Simulation summary

Q: What does r2SCAN give for Ag3Hg3Sn4O12 (silver mercury tin oxide) (space group P-62m)?
A: The computed Eg is 0.00 eV.

Q: What does HSE06 give for a sheet of Ge2SSe?
A: The computed Eg is 1.41 eV.

Q: What does HSE06 give for thallium hexafluoroaluminate (Tl3AlF6) (space group I4/mmm)?
A: The computed Eg is 4.23 eV.

Q: What does HSE06 give for LuYCl6 (space group R3)?
A: The computed Eg is 6.13 eV.

Q: What does DD-RSH-CAM with spin-orbit coupling give for SrSnN2 (strontium tin nitride) (space group I-42d)?
A: The computed Eg is 2.64 eV.

Q: What does LDA give for Pd2GeSi (space group Pmc2_1)?
A: The computed Eg is 0.00 eV.

Q: What does r2SCAN+rVV10 give for Cs2TlAsI6 (space group Fm-3m)?
A: The computed Eg is 0.79 eV.

Task: estimate the r2SCAN result for YInO3 (space group R3c).
Answer: computed Eg 3.31 eV
Experimentally, YInO3 (P63cm) has a band gap of 3.8 eV (powder, diffuse reflectance edge).